{"formula": "BaPdSi₂Sn", "sg": "I4mm", "xc": "DFT-PBEsol", "lowest optical phonon at the zone centre (negative if imaginary) [cm⁻¹]": 85.15}
{"formula": "Bi₄O₇", "sg": "P1̄", "case": "+2% (001) biaxial strain, out-of-plane dimension fixed", "xc": "DFT (r2SCAN)", "lowest optical phonon at the zone centre (negative if imaginary) [cm⁻¹]": 37.07, "mean electronic relative permittivity": 5.994, "long-wavelength refractive index (mean over directions)": 2.448}
{"formula": "AlNbO₄", "sg": "I4̄m2", "xc": "PET-OMat-S (machine-learned potential)", "lowest optical phonon at the zone centre (negative if imaginary) [cm⁻¹]": 164.2, "mean lattice thermal conductivity at 300 K [W/(m K)]": 10.61, "lattice thermal conductivity across the c axis at 300 K [W/(m K)]": 12.14, "lattice thermal conductivity along the c axis at 300 K [W/(m K)]": 7.537, "mean lattice thermal conductivity at 300 K with a single isotope of each element [W/(m K)]": 10.61, "observed": "AlNbO4 (C2/m): thermal conductivity = 2 W/(m K) (polycrystal, 90.6% dense, 298 K, laser flash with DSC heat capacity)"}
{"formula": "Al₂LuSi₂", "sg": "P3̄m1", "case": "ε_biax = -0.8% in the (0001) plane", "xc": "hybrid DFT (HSE06)", "lowest optical phonon at the zone centre (negative if imaginary) [cm⁻¹]": 155.8}
{"formula": "F₂OTe", "sg": "P1", "xc": "HSE06+D3(BJ)", "lowest optical phonon at the zone centre (negative if imaginary) [cm⁻¹]": 126.0}
{"formula": "Ag₃HfNaS₄", "sg": "P4̄3m", "case": "+3.38% [001]/[110] shear strain", "xc": "DFT-PBEsol", "lowest optical phonon at the zone centre (negative if imaginary) [cm⁻¹]": 42.14, "mean electronic relative permittivity": 5.269, "long-wavelength refractive index (mean over directions)": 2.296}
{"formula": "CaPbSr₂Te₄", "sg": "P2/m", "case": "ε_[001] = +0.5%, uniaxial", "xc": "BEEF-vdW", "lowest optical phonon at the zone centre (negative if imaginary) [cm⁻¹]": 36.61}
{"formula": "Al₃InP₂Sb₂", "sg": "R3m", "case": "ε_biax = +0.5% in the (0001) plane", "xc": "DFT (r2SCAN)", "lowest optical phonon at the zone centre (negative if imaginary) [cm⁻¹]": 45.14}
{"formula": "Cu2ZnSnSeTe3", "sg": "Cm", "xc": "MACE-MPA-0 (machine-learned potential)", "lowest optical phonon at the zone centre (negative if imaginary) [cm⁻¹]": 49.90}
{"formula": "Al2CsAgO4", "sg": "P-6m2", "xc": "SevenNet-l3i5 (machine-learned potential)", "lowest optical phonon at the zone centre (negative if imaginary) [cm⁻¹]": -63.27}
{"formula": "ScW₄Zr", "sg": "F4̄3m", "xc": "PET-OMAD-S (machine-learned potential)", "lowest optical phonon at the zone centre (negative if imaginary) [cm⁻¹]": 140.2}
{"formula": "NiTa₂", "sg": "I4/mmm", "xc": "hybrid DFT (HSE06)", "lowest optical phonon at the zone centre (negative if imaginary) [cm⁻¹]": 97.59}
{"formula": "Al₂LaPt₃", "sg": "P6/mmm", "case": "+4.5% [0001]/[112̄0] shear strain", "xc": "PET-OMAD-S (machine-learned potential)", "lowest optical phonon at the zone centre (negative if imaginary) [cm⁻¹]": -35.67}
{"formula": "Al₅AsP₃Sb", "sg": "R3m", "case": "fixed Ga₅P₃AsSb cell", "xc": "DFT (r2SCAN)", "lowest optical phonon at the zone centre (negative if imaginary) [cm⁻¹]": 50.30}
{"formula": "Mg2TaAlB8", "sg": "P6/mmm", "xc": "hybrid DFT (HSE06)", "lowest optical phonon at the zone centre (negative if imaginary) [cm⁻¹]": 88.50}
{"formula": "Cl₂Fe₂OS₂Sr₂", "sg": "I4/mmm", "case": "ε_[001] = -1%, uniaxial", "xc": "DFT (r2SCAN)", "lowest optical phonon at the zone centre (negative if imaginary) [cm⁻¹]": 61.91}
{"formula": "Co₅Si", "sg": "Cmmm", "xc": "DFT-PBEsol", "lowest optical phonon at the zone centre (negative if imaginary) [cm⁻¹]": 161.6}
{"formula": "1T-S₂V", "case": "+1.12% [112̄0]/[0001] shear strain", "xc": "rVV10", "lowest optical phonon at the zone centre (negative if imaginary) [cm⁻¹]": 173.9}
{"formula": "F₈MgY₂", "sg": "C2/m", "xc": "DFT (r2SCAN)", "lowest optical phonon at the zone centre (negative if imaginary) [cm⁻¹]": 113.3}
{"formula": "BeHg₄Se₄Te", "sg": "Imm2", "xc": "DFT-PBEsol", "lowest optical phonon at the zone centre (negative if imaginary) [cm⁻¹]": 15.31}
{"formula": "Ge₇Si₄Sn", "sg": "P1", "case": "ε_biax = -1.6% in the (001) plane", "xc": "DFT-PBEsol", "lowest optical phonon at the zone centre (negative if imaginary) [cm⁻¹]": 59.78}
{"formula": "fluorite-type NiSi₂", "case": "+6.75% [110]/[001] shear strain", "xc": "hybrid DFT (HSE06)", "lowest optical phonon at the zone centre (negative if imaginary) [cm⁻¹]": 279.9}
{"formula": "Ga2B2N3Sb", "sg": "R3m", "xc": "MACE-MPA-0 (machine-learned potential)", "lowest optical phonon at the zone centre (negative if imaginary) [cm⁻¹]": -135.7}
{"formula": "BrHTl", "sg": "Immm", "xc": "WC", "lowest optical phonon at the zone centre (negative if imaginary) [cm⁻¹]": -195.4}